r2SCAN gives CeIr4B4 (P42/n) a convex hull distance ΔE_hull of 9 meV atom⁻¹, an E_coh of 6.99 eV/atom, a DOS at the Fermi level of 0.40 per eV per atom, a bare Sommerfeld coefficient of 8.46 mJ/(mol K²) and a ρ_calc of 13.55 g/cm³.
r2SCAN+U predicts that NaV2Cl6 (C2/m) has a convex hull distance ΔE_hull of 0.0 meV atom⁻¹, a DOS at the Fermi level of 0.31 per eV per atom, a bare Sommerfeld coefficient of 6.66 mJ/(mol K²) and a ρ_calc of 2.68 g/cm³.
r2SCAN+rVV10 predicts that HgBeTe2 (Pmc21) has a constant-volume heat capacity (Cv, 50 K) of 43.2 J/(mol K), a constant-volume heat capacity (Cv, 100 K) of 65.6 J/(mol K), a constant-volume heat capacity (Cv, 200 K) of 84.0 J/(mol K), a constant-volume heat capacity (Cv, 298 K) of 91.2 J/(mol K), a constant-volume heat capacity (Cv, 600 K) of 97.6 J/(mol K) and a constant-volume heat capacity (Cv, 1000 K) of 98.8 J/(mol K).
r2SCAN predicts that benitoite-type BaSnSi3O9 has a 300 K volume of 14.04 Å3/atom, a mass density at 300 K of 4.09 g/cm³, a static bulk modulus of 119 GPa, a bulk modulus K at T = 0 K of 116 GPa, a bulk modulus K at T = 300 K of 116 GPa and an isobaric heat capacity at 300 K of 231 J/(mol K). Measurements on BaSnSi3O9 (P-6c2) find a volume of 13.77 Å³/atom (diffraction).
PBEsol+DMFT gives MgZrNi2(010) (Amm2) (slab thickness = 8.4 Å) an electronic specific heat coefficient Cel/T of 6.484 mJ/(mol K²).
r2SCAN gives ScZrZnIn (Pmmm) a convex hull distance ΔE_hull of 48 meV atom⁻¹, an E_coh of 3.79 eV/atom, a DOS at the Fermi level of 0.43 per eV per atom, a bare Sommerfeld coefficient of 4.00 mJ/(mol K²) and a ρ_calc of 6.45 g/cm³.
r2SCAN gives Ni3RhSi4 (Pm) a convex hull distance ΔE_hull of 4 meV atom⁻¹, an E_coh of 5.32 eV/atom, a DOS at the Fermi level of 0.24 per eV per atom, a bare Sommerfeld coefficient of 4.56 mJ/(mol K²) and a ρ_calc of 6.52 g/cm³.
r2SCAN gives beta-vanadyl phosphate (VO(PO4)) a constant-volume heat capacity (Cv, 50 K) of 14.7 J/(mol K), a constant-volume heat capacity (Cv, 100 K) of 41.3 J/(mol K), a constant-volume heat capacity (Cv, 200 K) of 84.7 J/(mol K), a constant-volume heat capacity (Cv, 298 K) of 111.3 J/(mol K), a constant-volume heat capacity (Cv, 600 K) of 149.8 J/(mol K) and a constant-volume heat capacity (Cv, 1000 K) of 164.5 J/(mol K).